compound & symmetry & system & functional & remark & result & lab value \\
\hline
aluminum niobate & P2/c, #13 & - & PBEsol & - & elastic-constant Debye temperature T$_{D}$ 657.1 K & - \\
AgInS$_{4}$Sn & Imma, #74 & electron transport & HSE06+SOC & - & highest power factor normalised by the relaxation time at 300 K 2.4 ×10¹⁰ W/(m K² s); highest power factor normalised by the relaxation time at 600 K 9.1 ×10¹⁰ W/(m K² s); highest power factor normalised by the relaxation time at 900 K 18 ×10¹⁰ W/(m K² s) & - \\
CoNi$_{4}$Pt$_{4}$ & I4/mmm, #139 & - & MACE-MPA-0 (machine-learned potential) & - & lowest zone-centre optic mode frequency (negative when imaginary) 72.51 cm-1 & - \\
AlGa$_{2}$Ni$_{5}$ & I4/mmm, #139 & - & r2SCAN & - & number of 3d electrons per nickel atom in filled states 8.9; centre of gravity of the occupied Ni 3d states with respect to the Fermi energy -2.01 eV; number of 4s electrons per gallium atom in filled states 1.1; centre of gravity of the occupied Ga 4s states with respect to the Fermi energy -7.93 eV; number of 4p electrons per gallium atom in filled states 2.5; centre of gravity of the occupied Ga 4p states with respect to the Fermi energy -4.87 eV & - \\
SrMgIn2Al & I-4m2 & - & r2SCAN & - & elastic modulus c$_{11}$ 84.0 GPa; elastic modulus c$_{12}$ 25.4 GPa; elastic modulus c$_{13}$ 23.5 GPa; elastic modulus c$_{33}$ 98.9 GPa; elastic modulus c$_{44}$ 36.8 GPa; elastic modulus c$_{66}$ 28.2 GPa & - \\
S$_{2}$SbY$_{4}$ & Cmcm, #63 & - & r2SCAN & - & modulus of elasticity in shear 41.6 GPa; modulus of elasticity 107 GPa; negative ratio of transverse to axial strain 0.28; volumetric mass density 5.18 g/cc; hydrostatic bulk modulus 81.2 GPa; universal anisotropy factor A$_{U}$ 0.55 & - \\
Cs2ZrF6 & P-3m1 & interstitial H, in the growth that favours it most & r²SCAN with HSE06 band edges & - & formation energy with the Fermi level at midgap 0.71 eV & - \\
CeNa$_{2}$O$_{6}$Te & R-3, #148 & - & r²SCAN+SOC & - & spin-orbit-induced spin splitting in the valence band 0.00 meV; valence-band linear Rashba/Dresselhaus spin-splitting coefficient 0.00 eV Å; conduction-electron spin splitting 0.00 meV; spin-splitting coefficient α for conduction electrons 0.00 eV Å & - \\
Cd$_{2}$MgO$_{3}$ & P-3m1, #164 & - & r2SCAN & - & constant-volume specific heat (Cv, 298 K) 0.428 J g⁻¹ K⁻¹ & - \\
C26H28O4 & P-1 & - & r²SCAN+rVV10 & - & conduction-band effective mass 27° off the ac-plane normal 2.8 m_0; conduction-band effective mass at 5° from [10−1] 9.4 m_0 & - \\
InGa3O6 & Cm & holes & r²SCAN+SOC & - & thermopower at 900 K for a doping level of 1e+18 cm⁻³ 816 uV/K; thermopower at 900 K for a doping level of 1e+19 cm⁻³ 617 uV/K; thermopower at 900 K for a doping level of 1e+20 cm⁻³ 419 uV/K; thermopower at 900 K for a doping level of 1e+21 cm⁻³ 224 uV/K & - \\
BaMo6Te3S3 & P-6 & - & r²SCAN+rVV10 & - & number of 5p electrons per tellurium atom in filled states 4.5; centre of gravity of the occupied Te 5p states with respect to the Fermi energy -3.42 eV; number of 3p electrons per sulfur atom in filled states 4.6; centre of gravity of the occupied S 3p states with respect to the Fermi energy -4.46 eV & - \\
Pt$_{3}$Zr$_{5}$ & P6$_{3}$/mcm, #193 & - & r2SCAN & - & Re(ε) at 633 nm 4.8; imaginary part of the dielectric function at 633 nm 22 & - \\
RbZnNpS3 & Cmcm & - & r²SCAN+rVV10 & - & electron effective mass m* 0.89 m_0 & - \\
Hf3Si & I4/mmm & - & r2SCAN & metallic, and in good metals electrons carry most of the heat & PBEsol Wiedemann-Franz electronic thermal conductivity κ$_{el}$ at 300 K 16 W/m-K; K/μ 2.38; longitudinal sound velocity 4.00 km/s; S-wave velocity V$_{S}$ 2.08 km/s; average elastic wave velocity v$_{m}$ 2.32 km/s; characteristic Debye temperature Θ 257 K; amorphous limit of the lattice thermal conductivity 0.62 W/m-K & - \\
KCuPS4 & I-4 & - & mBEEF & doubtful: it includes the strain energy of another functional's geometry & ΔH$_{f}$ -0.54 eV atom⁻¹ & - \\
FeMn$_{2}$ & C2/c, #15 & - & r2SCAN & - & number of 3d electrons per manganese atom in filled states 5.6; centre of gravity of the occupied Mn 3d states with respect to the Fermi energy -3.09 eV; number of 3d electrons per iron atom in filled states 6.8; centre of gravity of the occupied Fe 3d states with respect to the Fermi energy -2.40 eV & - \\
Ni2H & P-3m1 & - & r2SCAN & - & ε$_{2}$ at 3 eV excluding the intraband (Drude) term 8.1; ε$_{2}$ at 5 eV excluding the intraband (Drude) term 4.5 & - \\
CaCuP & P6$_{3}$/mmc, #194 & - & PBEsol & - & volume per atom 17.8 Å³/atom & - \\
NaHO & P4/nmm & - & SevenNet-l3i5+D3(BJ) (machine-learned potential) & - & volume per atom 10.2 Å³/atom & NaHO (P21/m): volume 10.98 Å³/atom (diffraction) \\
C20H28CoNa2O26 & P-1 & - & HSE06 & - & computed E$_{g}$ 2.85 eV & - \\
Ir$_{3}$Sr$_{2}$ & Cmce, #64 & - & r2SCAN & - & ε$_{2}$ at 0.5 eV excluding the intraband (Drude) term 50; ε$_{2}$ at 0.75 eV excluding the intraband (Drude) term 36; ε$_{2}$ at 1 eV excluding the intraband (Drude) term 18; ε$_{2}$ at 1.25 eV excluding the intraband (Drude) term 18; ε$_{2}$ at 1.5 eV excluding the intraband (Drude) term 23; ε$_{2}$ at 2 eV excluding the intraband (Drude) term 18 & - \\
MgTiZn & P4/nmm, #129 & - & r2SCAN & - & net magnetic moment μ 0.00 μB per atom & - \\
PdPtSc$_{2}$ & P4/mmm, #123 & - & HSE06 & - & near-Fermi-level density of states (DOS, window half-width ≈ 0.4 eV) 0.477 states/eV per atom & - \\
Ti$_{5}$Zr & P-62m, #189 & - & r2SCAN & - & number of 4d electrons per zirconium atom in filled states 3.4; centre of gravity of the occupied Zr 4d states with respect to the Fermi energy -1.71 eV; number of 3d electrons per titanium atom in filled states 2.9; centre of gravity of the occupied Ti 3d states with respect to the Fermi energy -1.34 eV & - \\
As$_{2}$BeK$_{4}$ & R-3m, #166 & - & r²SCAN+rVV10 shifted to the HSE06 gap & - & computed offset of the absorption onset above the band gap 0.81 eV; direct absorption onset at α = 10 μm⁻¹ 2.85 eV; absorption coefficient at 589 nm from direct transitions 0.29 per μm; ideal solar cell efficiency for a 0.5 μm thick absorber with direct absorption only 12.0 % & - \\
Li$_{2}$Na$_{2}$O$_{4}$Zr & C2/m, #12 & - & PBEsol & - & lowest zone-centre optic mode frequency (negative when imaginary) 146.7 cm-1; mean electronic dielectric constant ε$_{∞}$ 3.312; isotropic average of the lattice thermal conductivity tensor at 300 K 8.132 W/m-K; average lattice thermal conductivity of the isotopically pure crystal at 300 K 8.191 W/m-K; directionally averaged long-wavelength refractive index 1.820 & - \\
zinc-blende indium phosphide & F-43m, #216 & W-on-In substitution ($\mathrm{W_{In}}$) & r²SCAN+rVV10 with HSE06 band edges & - & zero-phonon line energy E$_{ZPL}$ for capture of a hole by the defect with charge 0 1.14 eV; reorganisation energy λ for hole capture by a centre of charge 0 0.10 eV; peak photon energy emitted if hole capture by the 0 charge state is radiative 1.04 eV; emission linewidth at 300 K for hole capture by the 0 charge state 0.17 eV & - \\
BaZr$_{0.75}$Sn$_{0.25}$O$_{3}$/PbSnO$_{3}$ heterojunction grown on BaZr$_{0.75}$Sn$_{0.25}$O$_{3}$(001) & - & - & a dielectric-dependent hybrid+SOC & this method failed a lab check: barrier for electrons & CBM of the second layer relative to the first layer -1.857 eV & - \\
Im-3m Ta(110) on F-43m InAs(110) & - & - & r²SCAN+rVV10 & this method failed a lab check: work of separation & work of separation W$_{sep}$ 2.57 J/m² & - \\
SrScAu & P4/nmm & - & r2SCAN & - & mean Bader atomic volume of strontium 23.6 Å^3; mean Bader atomic volume of scandium 13.7 Å^3; mean Bader atomic volume of gold 48.5 Å^3 & - \\
Ir2HgGa & Pm-3m & - & r2SCAN & - & near-Fermi-level density of states (DOS, window half-width ≈ 0.4 eV) 0.377 states/eV per atom & - \\